Calculated properties

PET-OMat-S (machine-learned potential) run on NbMoN (P3m1) finished: Voigt–Reuss–Hill shear modulus = 79.86 GPa, Young's modulus (Voigt–Reuss–Hill average) = 214.1 GPa, elastic modulus C11 = 350.2 GPa, elastic modulus C12 = 124.6 GPa, elastic modulus C13 = 170.7 GPa, elastic modulus C33 = 394.4 GPa
PBE+D3(BJ) run on rocksalt sodium hydride, (001)-plane biaxial strain: -1% (remark: doubtful; without LO-TO splitting) finished: ω_max(Γ) = 601 1/cm; vs lab value: unstrained NaH (Fm-3m): highest zone-centre phonon 500.3 cm⁻¹ (powder, zone-centre TO phonon)
PBEsol run on orthorhombic tantalum monoboride (Cmcm) finished: lowest ω_opt(Γ) (< 0 if imaginary) = 169.1 1/cm, electron-phonon coupling constant λ = 0.238, electron mean free path at 300 K = 18.04 nm
PBEsol run on tetragonal AlIn2NAs2 (I-4m2) (remark: without LO-TO splitting) finished: ω_max(Γ) = 418 1/cm
r2SCAN+rVV10 run on rhombohedral indium fluoride (R-3c), without spin polarization finished: cell volume per atom = 14 Å3/atom; vs lab value: InF3 (R-3c): volume 15.19 Å³/atom (diffraction)
PBEsol run on wurtzite magnesium telluride (P6_3mc) finished: lattice constant a = 4.561 angstrom, c-axis length = 7.413 angstrom, ρ = 3.778 g/cc, ⟨d_NN⟩ = 2.787 angstrom; vs lab value: a = 4.53, c = 7.36 Å (wurtzite (B4)), density 3.85 g/cm³ (wurtzite)
PBE run on NaCrP2S6 (P2/c) finished: ρ = 2.20 g/cc, formation energy ΔE_cp relative to the most competing phases = 9 meV per atom, E_coh = 3.62 eV per atom
r2SCAN+U run on tetragonal Cr5Li6Na4F24 (P-4) finished: ρ = 3.37 g/cc, formation energy ΔE_cp relative to the most competing phases = 23 meV per atom
r²SCAN run on L12 YPt3 (Pm-3m) finished: density of states within about 0.2 eV of the Fermi energy = 0.636 states/eV per atom, mean Fermi velocity ⟨v_F⟩ = 4.338 10⁵ m/s
PBE run on monoclinic HfCs2S3 (C2/m) finished: theoretical energy band gap = 2.0 eV
PBE run on hexagonal ScYSeS (P6_3mc) finished: net magnetic moment μ = 0.0 μ_B/atom
r²SCAN run on hexagonal NaNpO5B (P6_3/mmc) finished: largest atomic magnetic moment = 0.79 Bohr magnetons, net magnetization = 0.00 T
r²SCAN run on hexagonal hafnium nickel tin (P6_3mc), without spin polarization finished: shear modulus G = 75 GPa, elastic modulus = 188 GPa; vs lab value: HfNiSn (half-Heusler, F-43m): shear modulus 65.9 GPa (isotropic polycrystal, printed as c44, RUS), Young's modulus 161.1 GPa (polycrystal, hot-pressed, RUS)
PET-OMat-S (machine-learned potential) run on tetragonal NbTa2C2Si (I4mm) finished: formation energy per atom = -0.3 eV per atom
r²SCAN run on orthorhombic iron(II,III) oxide (Cmmm) finished: ρ = 5.20 g/cc, formation energy ΔE_cp relative to the most competing phases = 52 meV per atom, E_coh = 5.21 eV per atom; vs lab value: Fe3O4 (Fd-3m): cohesive energy 3364 kJ/mol (298.15 K, atomisation enthalpy at 298 K); Fe3O4 (magnetite, Fd-3m): density 5100 kg/m³ (293 K)
r²SCAN run on triclinic Ag3F8 (P-1) finished: mass of F2 liberated in step 1 per unit mass of starting material = 2.2 %